{"formula": "hexagonal PtPdGe", "sg": "No. 186", "xc": "r²SCAN", "formation enthalpy [eV/atom]": -0.48}
{"formula": "FeW(PO4)2", "sg": "P21/m", "xc": "r2SCAN+U", "d(log moment)/d(log volume)": 0.04, "bulk modulus B [GPa]": 56.4}
{"formula": "Mn3Co4Si", "sg": "I4/mmm", "xc": "r2SCAN, from the Fermi surface", "mean free-carrier plasma frequency ωpl [eV]": 2.83}
{"formula": "monoclinic UMgLi3O4N", "sg": "No. 8", "xc": "r²SCAN", "magnetization M [μB per atom]": 0.00}
{"formula": "hexagonal diamond silicon", "sg": "No. 194", "measured": "band gap 1.2 eV (4-layer polytype, optical transmission)", "xc": "HSE06", "calculated band gap Eg [eV]": 0.97}
{"formula": "rhombohedral MoMn2CaBa4O12", "sg": "No. 160", "xc": "r2SCAN+U shifted to the HSE06 gap", "n(E ⊥ c) at 589 nm": 2.18, "c-axis refractive index at 589 nm": 2.26}
{"formula": "trigonal NiHgSrF6", "sg": "No. 163", "xc": "r2SCAN+U", "E_above_hull [meV per atom]": 53, "theoretical density [g cm⁻³]": 5.47, "SOC-corrected formation energy [eV/atom]": -2.670}
{"formula": "ScHfAu4", "sg": "P4/mmm", "xc": "r²SCAN", "magnetization M [μB per atom]": 0.00}